Calculated properties

formula	symmetry	system	measured	functional	result
marcasite-type RuAs2	Pnnm	conduction electrons	-	HSE06 with spin–orbit coupling	Seebeck coefficient at 600 K and a carrier concentration of 1e+18 cm⁻³ -598 μV/K; Seebeck coefficient at 600 K and a carrier concentration of 1e+19 cm⁻³ -400 μV/K; Seebeck coefficient at 600 K and a carrier concentration of 1e+20 cm⁻³ -210 μV/K; Seebeck coefficient at 600 K and a carrier concentration of 1e+21 cm⁻³ -75 μV/K
Ta4CoCu	P4/mcc	-	-	DFT (r2SCAN)	ε2^inter(3 eV) 16; ε2^inter(5 eV) 13
CuCdPdO4	Imma	-	-	r²SCAN+U	zz component of the Cu electric-field-gradient tensor in its principal axis system -14.6 ×10²¹ V/m²; EFG asymmetry (Cu) 0.20; magnitude of e²qQ/h at the Cu site 77.8 MHz; highest ν_NQR(Cu) 39.1 MHz; zz component of the Cd electric-field-gradient tensor in its principal axis system -4.21 ×10²¹ V/m²; EFG asymmetry (Cd) 0.55
WC-type NbN	P-6m2	-	NbN (Fm-3m): band gap 0 eV (a metal, no gap)	r²SCAN+D3(BJ)	calculated bandgap energy 0.00 eV